{"compound": "Th2Zn17-type Sm2Fe15Al2", "space_group": "R-3m", "system": "(10-10) surface", "method": "r²SCAN", "surface energy [J/m²]": 1.95}
{"compound": "Cs2Sn2Se3", "space_group": "P213", "system": "(100) surface", "method": "r²SCAN", "surface energy [J/m²]": 0.10}
{"compound": "YbIF", "space_group": "P-62m", "method": "r²SCAN+rVV10", "field gradient Vzz (I) [×10²¹ V/m²]": -24.1, "field gradient's asymmetry (I)": 0.44, "quadrupole coupling size (I) [MHz]": 400, "highest NQR line (I) [MHz]": 116, "field gradient Vzz (F) [×10²¹ V/m²]": 2.44, "field gradient's asymmetry (F)": 0.60}
{"compound": "TcI3Br", "space_group": "P21/m", "method": "r²SCAN+rVV10", "distance to the next valence band of its spin [eV]": 0.01}
{"compound": "Y3RhC4", "space_group": "Immm", "method": "r²SCAN", "electrons per atom (filled shells, Y 4d)": 1.9, "band centre from the Fermi level (filled shells, Y 4d) [eV]": -3.35, "electrons per atom (filled shells, Rh 4d)": 8.0, "band centre from the Fermi level (filled shells, Rh 4d) [eV]": -3.00, "electrons per atom (filled shells, C 2p)": 3.2, "band centre from the Fermi level (filled shells, C 2p) [eV]": -4.36}
{"compound": "K2UI2Br4", "space_group": "C2/m", "method": "r²SCAN+U", "largest spin moment within a sphere [μB]": 1.97}
{"compound": "Y3RhIn2Al3", "space_group": "P-62m", "method": "r²SCAN", "reflectance (450 nm) [%]": 45, "reflectance (550 nm) [%]": 47, "reflectance (633 nm) [%]": 54, "reflectance (650 nm) [%]": 53}
{"compound": "KAu5", "space_group": "P6/mmm", "method": "PBEsol + spin-orbit coupling", "resistivity rise at 300 K [% per K]": 0.34, "resistivity at 77 K [μΩ cm]": 2.4, "resistivity of 8nm wire along best of three axes at 300 K [μΩ cm]": 21, "current weighted mean free path at 300 K [nm]": 19, "Drude lifetime at 300 K [fs]": 18, "electronic thermal conductivity by Wiedemann Franz at 300 K [W/(m K)]": 69}
{"compound": "Fe3Al", "space_group": "Fm-3m", "system": "Mo substituting for Al, 1 in 8", "method": "WC", "remark": "doubtful", "density of states within about 0.4 eV of the Fermi level [states/eV per atom]": 1.000, "spin polarisation near the Fermi level [%]": -27.19, "net spin moment of the cell [μB]": 46.06, "largest spin moment on one atom [μB]": 2.453}
{"compound": "ZnTi3N2", "space_group": "P63/mmc", "method": "r²SCAN", "unscreened plasma energy of free electrons [eV]": 2.60, "plasmonic quality −ε1/ε2 at 633 nm": 0.01, "sunlight absorbed by an opaque piece [%]": 40, "daylight through a 10 nm film [%]": 23, "mean interband ε2 from 800 to 2500 nm": 43}
{"compound": "ZrIn2Ga", "space_group": "I4/mmm", "method": "LDA", "volume [Å³ per atom]": 19.6}
{"compound": "Sn3SiS4Se4", "space_group": "P2/m", "system": "+1.5% (100) biaxial strain", "method": "HLE17", "mean electron mass [electron masses]": 0.49}
{"compound": "CeAu2Si2", "space_group": "I4/mmm", "experiment": "band gap 0 eV (a metal, no gap)", "method": "HISS", "calculated band gap [eV]": 0.00}
{"compound": "Zn2P2S7", "space_group": "C2", "method": "r²SCAN", "strongest Raman line [cm-1]": 409, "strongest Raman line percent of area": 24, "strongest Raman line efficiency [×10⁻⁹ per cm per sr]": 630, "total Raman efficiency [×10⁻⁹ per cm per sr]": 2700, "mean electronic permittivity": 5.31}
{"compound": "CsLiSO3·2H2O", "space_group": "Cm", "method": "r²SCAN", "largest Pockels coefficient [pm/V]": 3.10, "largest n3r [pm/V]": 11.6, "largest n3r over the permittivity along the field [pm/V]": 2.08}
{"compound": "UPd2Al3", "space_group": "P6/mmm", "system": "(21-31) surface", "method": "r²SCAN", "surface energy [J/m²]": 1.69}
{"compound": "Ti4MoN2", "space_group": "I4/mmm", "system": "spin-orbit: if heavy", "method": "isotropic Eliashberg theory in r²SCAN", "superconducting temperature by isotropic Eliashberg theory [K]": 6.5}
{"compound": "SnNbF6", "space_group": "C2/m", "method": "r²SCAN", "sizes of spin moments (with spin-orbit coupling, Nb) [μB]": 0.49, "net spin moment (with spin-orbit coupling) [μB per formula unit]": 1.00}
{"compound": "Fe6ZnGe", "space_group": "P-6m2", "method": "r²SCAN", "density [g/cm³]": 8.06}
{"compound": "Sr2GeSiN4", "space_group": "I-4", "system": "keeping the Ca2GeSiN4 lattice", "method": "r²SCAN", "remark": "without LO-TO splitting", "top optical phonon [cm⁻¹]": 953}
{"compound": "Ba2SrReO6", "space_group": "R-3", "method": "r²SCAN", "magnetisation [T]": 0.074}
{"compound": "NaCaAlTeO6", "space_group": "P312", "method": "a hybrid's calculation of manganese's light (HSE06 ΔSCF on r²SCAN+U's structure, scaled to measurement)", "energy of Mn²⁺'s emission [eV]": 2.44}
{"compound": "SrCaZnSbAs", "space_group": "Cmc21", "method": "r²SCAN", "powder d [pm/V]": 11.9, "largest d with pump and harmonic polarised alike [pm/V]": 28.1, "Miller ratio [pm/V]": 0.018}
{"compound": "La6SCl8", "space_group": "R-3", "method": "r²SCAN+rVV10", "volume [Å³ per atom]": 27.5}